Simulation summary

| compound | symmetry | case | functional | remark | calculated band gap [eV] | measured |
|---|---|---|---|---|---|---|
| Ti₂NiSi₂ | P4/mbm | lattice parameters set to Ti₂IrSi₂ values | HSE12+SOC | - | 0.0 | - |
| Ag₂RuF₆ | C2/m | - | hybrid DFT (HSE06) | - | 2.4 | - |
| Ba₃LaMn₂O₈ | Amm2 | - | DFT (r2SCAN) | - | 0.0 | - |
| InGa3N2As2 | R3m | (11-20) surface, 5.4 Å film | HSE12s+SOC | - | 1.0 | - |
| InAl3Sb3As | P3m1 | -1% biaxial strain in the (11-20) plane | DFT (r2SCAN) | doubtful: the gap is so narrow that the bands may be crossed or inverted | 0.1 | - |
| Ti₃PdN | Cmcm | - | DFT (r2SCAN) | - | 0.0 | - |
| Ti₂Pd₉Sn | P4/mmm | - | DFT (r2SCAN) | - | 0.0 | - |
| tetragonal NH₆PO₄ | - | - | r2SCAN+rVV10 | - | 6.2 | optical gap 6.8 eV (approximate one-photon absorption edge) |
| MgCu₇S₅Se₃ | P3m1 | (0001) biaxial strain, ε = +1% | SOGGA | - | 0.0 | - |
| RuFeIrSi | F4̄3m | (110) surface, 4.2 Å thick film | hybrid DFT (HSE06) | - | 0.0 | - |
| C₄H₁₀N₂S | P2₁/c | - | hybrid DFT (HSE06) | - | 5.0 | - |
| BiO₂ | P4₂/mnm | - | hybrid DFT (HSE06) | - | 0.0 | BiO2 (C2/c): band gap 2.0 eV (powder) |